Computed values

crystal, space group, system, functional, remark, result, experiment
paramontroseite vanadium dioxide, -, -, r2SCAN+U, -, V/N 10.7 Å³/atom, volume = 11.21 Å³/atom (diffraction)
hexagonal nickel selenide, -, -, PBEsol, -, mean density of states in a window of roughly ±0.2 eV centred on E_F 0.624 states/eV per atom; average electron speed at the Fermi level 4.220 10⁵ m/s; polycrystalline shear modulus in the Voigt-Reuss-Hill approximation 30.57 GPa; E_Hill 85.40 GPa; C11 190.5 GPa; C12 129.7 GPa, -
P7Zr8, Fm-3m, compare: mixture, LDA against the same mixture, -, ΔE_LDA vs. competing-phase mixture 98 meV atom⁻¹, -
WS2 (tungsten disulfide), -, "two-dimensional structure, two monolayers in the same orientation, sulfur above tungsten", HSEsol, doubtful, ionization potential 5.72 eV, -
PbSn4Te5, I4/mmm, "ε_[100] = +3%, uniaxial", PBE, -, ΔE vs. the undeformed cell 4.657 meV atom⁻¹; uniaxial stress σ (positive in tension) 1.469 GPa, -
Rb2SnTe5, I4/mcm, -, HSE06, -, theoretical energy gap 1.11 eV, -
CaCN2 (calcium cyanamide), R-3m, -, BLYP, -, polycrystalline shear modulus in the Voigt-Reuss-Hill approximation 23.01 GPa; E_Hill 62.11 GPa; C11 98.26 GPa; C12 33.43 GPa; C13 49.24 GPa, -
N3P2Sr3, Cmce, -, DD-RSH-CAM with spin-orbit coupling, -, "theoretical bandgap difference (lowest direct − fundamental, DD-RSH-CAM) 0.28 eV", -
NbP3, Pnma, -, PBEsol, -, formation energy per atom -0.38 eV per atom, -
cubic CsPbBr3, Pm-3m, -, r2SCAN+rVV10, -, density 4.73 g/cc; ΔE vs. competing phases 36 meV atom⁻¹; E_coh per atom 3.12 eV per atom, "CsPbBr3 (orthorhombic, Pnma): density = 4.87 g/cm³ (300 K)"
L12 TiPt3, Pm-3m, +1.2% biaxial strain in the (001) plane, MEAM (force field), -, ΔE vs. the undeformed cell 3.420 meV atom⁻¹; mean in-plane stress (negative in compression) 2.885 GPa, -
BaBPO5 (barium borophosphate), P3121, -, "at 0 K, r2SCAN", -, max. clamped EO coefficient r_ij 0.47 pm/V; maximum clamped electro-optic figure of merit n³r 2.2 pm/V; highest ratio of constant-strain n³r to relative permittivity along the field 0.28 pm/V, -